Cd$_{2}$ZnS$_{2}$Se (P3m1, #156)
functional: Stillinger-Weber (force field)
V/N: 24.0 A^3/atom

NaCdBi intermetallic (P4/nmm, #129)
functional: r2SCAN+rVV10
V/N: 28.3 A^3/atom

actinium chromium uranium oxide (AcCrUO$_{6}$) (P$\bar{3}$1c, #163)
functional: r2SCAN+U
V/N: 15.1 A^3/atom

calcium rhodium antimonide (CaRh$_{3}$Sb$_{2}$) (C2/m, #12)
functional: r²SCAN
V/N: 19.4 A^3/atom

SmTh3N4 (R-3m)
functional: r²SCAN
V/N: 17.0 A^3/atom

ZrIrSi2 (Cmcm)
functional: r²SCAN
V/N: 16.2 A^3/atom

1T-VSe$_{2}$, under uniaxial strain of +1% in the [0001] direction
functional: HSE06+D3(BJ)
V/N: 19.1 A^3/atom

CePtSnH2 (P63/mmc)
functional: r²SCAN
V/N: 15.6 A^3/atom

Sr$_{2}$MgGa intermetallic (P4/mmm, #123)
functional: r²SCAN
V/N: 32.7 A^3/atom

praseodymium nickel silicide (Pr$_{3}$Ni$_{6}$Si$_{2}$) (Im$\bar{3}$m, #229)
functional: r²SCAN
V/N: 16.2 A^3/atom

VSnS3Te (P3m1)
functional: r2SCAN+rVV10
V/N: 22.1 A^3/atom

ZrInAl$_{2}$ intermetallic (P4/mmm, #123)
functional: vdW-DF2
V/N: 20.3 A^3/atom

HgBeTe2 (I-42d)
functional: r2SCAN+rVV10
V/N: 27.7 A^3/atom

rubidium lanthanum thorium sulfide (Rb$_{2}$LaThS$_{4}$) (P2/m, #10)
functional: r2SCAN+rVV10
V/N: 29.2 A^3/atom

lithium lanthanum zinc hydride (LiLaZn$_{2}$H$_{8}$) (P$\bar{3}$, #147)
functional: r²SCAN
V/N: 10.9 A^3/atom

Cu6CoSnS8 (F-43m)
functional: r²SCAN
V/N: 18.2 A^3/atom

MgGeSbAs (I2$_{1}$2$_{1}$2$_{1}$, #24)
functional: r²SCAN
V/N: 27.8 A^3/atom

Au$_{7}$Ni$_{2}$ intermetallic (P$\bar{3}$1m, #162)
functional: PBEsol
V/N: 15.7 A^3/atom

Y3GaN (Pm-3m), +0.8% uniaxial strain along [001]
functional: r2SCAN+SOC
V/N: 21.4 A^3/atom

CeNiGe (P63/mmc)
functional: r²SCAN
V/N: 19.2 A^3/atom
experiment: CeNiGe (Pnma): volume = 18.83 Å³/atom (diffraction)

Pb$_{4}$SnSe$_{3}$Te$_{2}$ (R3m, #160), ε$_{biax}$ = +1.5% in the (11$\bar{2}$0) plane
functional: GFN1-xTB (tight binding)
V/N: 27.2 A^3/atom

MgFeRh14 (P4/mmm)
functional: r²SCAN
V/N: 13.8 A^3/atom

Zr4GaP (P4/mcc)
functional: r²SCAN
V/N: 19.4 A^3/atom

cesium gold silicide (Cs$_{3}$AuSi$_{4}$) (Pmmn, #59)
functional: r²SCAN
V/N: 35.5 A^3/atom

Bi2PoSe2 (R-3m)
functional: HSE06+D3
V/N: 29.6 A^3/atom

Al$_{5}$PSb$_{4}$ (R3m, #160), under 4.5 GPa
functional: vdW-DF2
V/N: 27.6 A^3/atom

silver iridium iodide (AgIrI$_{4}$) (C2/m, #12)
functional: r2SCAN+rVV10
V/N: 30.9 A^3/atom

zirconium cobalt phosphide (ZrCo$_{2}$P$_{2}$) (P$\bar{3}$m1, #164), under uniaxial strain of +3% in the [11$\bar{2}$0] direction
functional: r²SCAN
V/N: 14.1 A^3/atom

cadmium boride (CdB$_{2}$) (P6/mmm, #191)
functional: PBEsol
V/N: 10.8 A^3/atom

CuTeSe$_{3}$ (P$\bar{1}$, #2)
functional: r2SCAN+rVV10
V/N: 27.1 A^3/atom

CaCd$_{2}$ intermetallic (Imma, #74)
functional: r²SCAN
V/N: 26.1 A^3/atom

AgHg2AlSe4 (I-42m)
functional: HSE06+D3
V/N: 25.8 A^3/atom